DFT results

PET-OMat-S (machine-learned potential) predicts that Hf5C4N (R-3m) has an average volume per atom of 12.4 Å³/atom.

r2SCAN predicts that YHf4N6 (Cmcm) has an average volume per atom of 12.4 Å³/atom.

r2SCAN predicts that Sc6Ga2Sn (Immm) has an average volume per atom of 22.1 Å³/atom.

MACE-MPA-0 (machine-learned potential) gives PdPtAgGa (I4/mmm) (-1% biaxial strain in the (001) plane) an average volume per atom of 15.7 Å³/atom.

r2SCAN gives Y8Al3Ge9 (C2/m) an average volume per atom of 21.4 Å³/atom.

r2SCAN predicts that RhZn7 (Fm-3m) has an average volume per atom of 13.7 Å³/atom.

PET-MAD-S 1.6 (machine-learned potential) gives Au3Ge (Pmmn) (remark: doubtful: it relaxed to a cell whose proportions differ from the given one's by over 8%) an average volume per atom of 17.6 Å³/atom.

r2SCAN+U gives K3CoO3 (P6_3/m) an average volume per atom of 20.0 Å³/atom.

SevenNet-0 (machine-learned potential) gives CuPt7Ge2 (Cm) an average volume per atom of 16.5 Å³/atom.

In experiments on K2TiSi3O9·H2O (P212121), the volume is 12.79 Å³/atom (293 K, diffraction). r2SCAN predicts that Ti-umbite (K2TiSi3O9·H2O) has an average volume per atom of 12.7 Å³/atom.

r2SCAN+rVV10 predicts that CoMnO2F2 (Cmmm) (remark: not the ground state) has an average volume per atom of 10.5 Å³/atom.

PET-OMAD-S (machine-learned potential) predicts that Mg4STe3 (Cm) (+1% biaxial strain in the (001) plane) has an average volume per atom of 30.5 Å³/atom.

r2SCAN gives Sc2ReOs3 (P6_3/mmc) an average volume per atom of 16.7 Å³/atom.

r2SCAN predicts that Mg4Pt5In (P4/mmm) has an average volume per atom of 15.9 Å³/atom.

r2SCAN gives Hf6AuIn (Pm-3) an average volume per atom of 20.8 Å³/atom.

r2SCAN+rVV10 predicts that AuMoTe4 (P2_1) (no spin) has an average volume per atom of 27.8 Å³/atom.

When Ba4FeGa2S6F4 (Pnma) is measured, the volume is 21.54 Å³/atom (293 K, diffraction). r2SCAN gives Ba4FeGa2S6F4 (Pnma) an average volume per atom of 21.5 Å³/atom.

r2SCAN predicts that Ag3TaI2F6 (C2/m) has an average volume per atom of 21.2 Å³/atom.

WC gives LuGaO3 (Imma) an average volume per atom of 11.0 Å³/atom.

Experimentally, K2AgTaS4 (Fddd) has a volume of 27.69 Å³/atom (diffraction). r2SCAN+rVV10 gives K2AgTaS4 (Fddd) an average volume per atom of 27.0 Å³/atom.

r2SCAN predicts that Na2ZnIn3 (R-3m) has an average volume per atom of 24.6 Å³/atom.

r2SCAN+D3(BJ) predicts that In4Bi3SbS4 (P1) has an average volume per atom of 30.0 Å³/atom.

When Mo3Pt (Pm-3n) is measured, the volume is 15.50 Å³/atom (diffraction). PET-OMat-S (machine-learned potential) predicts that A15 Mo3Pt (Pm-3n) has an average volume per atom of 15.7 Å³/atom.

MS-B86bl gives MgScAl6 (P4/mmm) (-1% biaxial strain in the (001) plane) an average volume per atom of 17.4 Å³/atom.

HSE06 gives aluminum diboride (P6/mmm) an average volume per atom of 8.4 Å³/atom.

r2SCAN predicts that Cu6MnCm4S10 (P-1) has an average volume per atom of 18.4 Å³/atom.

SevenNet-0 (machine-learned potential) gives Mg3Au2Zn (P4/mmm) an average volume per atom of 18.0 Å³/atom.

r2SCAN predicts that BaAlB4O8(OH)·H2O (C2/c) has an average volume per atom of 10.6 Å³/atom.

HSE06 gives Mg3CdB8 (P6/mmm) an average volume per atom of 9.9 Å³/atom.

r2SCAN predicts that FeCoRuGe (P3m1) (P3m1 order with 33% unlike pairs) has an average volume per atom of 12.5 Å³/atom.

HSE06 predicts that Hf2TiPt9 (P-3m1) (-1.5% biaxial strain in the (0001) plane) has an average volume per atom of 15.4 Å³/atom.

r2SCAN gives Sc10Bi3Te3 (P-62m) an average volume per atom of 23.5 Å³/atom.